compound & symmetry & case & method & volume [Å³/atom] & measured \\
\hline
Ba3Mg4Ag2 & C2/m & - & r²SCAN & 33.8 & - \\
Ra(OH)Br & Pnma & - & r²SCAN & 23.6 & - \\
trigonal SiC (carborundum) & No. 156 & - & r²SCAN & 10.3 & SiC (R3m): volume 10.35 Å³/atom (diffraction) \\
tetragonal Ba$_5$Bi$_2$O$_2$ & No. 123 & - & HSEsol & 33.1 & - \\
Ca$_{0.246}$Mg$_{0.754}$O & No. 225 & random substitutional alloy & r²SCAN & 10.5 & - \\
tetragonal ThSiS & No. 139 & - & r²SCAN & 21.9 & - \\
monoclinic MnV$_5$O$_{12}$ & No. 5 & - & r²SCAN & 13.4 & - \\
monoclinic Y$_2$I$_2$Cl & No. 12 & - & r2SCAN+rVV10 & 34.1 & - \\